Calculated properties

Within DFT (r2SCAN), Si2Se2SO (C2) is found to have a volume of 22.6 A^3/atom. monoclinic CdC₅ONH₅Cl₂ (C2/c, No. 15) was studied in r²SCAN+rVV10, where its volume equals 12.5 A^3/atom. Experiment gives CdC5ONH5Cl2 (C2/c) a volume of 12.86 Å³/atom (293 K, diffraction). monoclinic indium sulfide (In₂S₃) (Cc, No. 9) was studied in MACE-MPA-0 (machine-learned potential), where its volume equals 27.2 A^3/atom. Experiment gives In2S3 (R-3c) a volume of 21.83 Å³/atom (diffraction). Within PET-MAD-S 1.6 (machine-learned potential), monoclinic SnIn₇Pt₄Rh₂ (Pm, No. 6) is found to have a volume of 20.9 A^3/atom.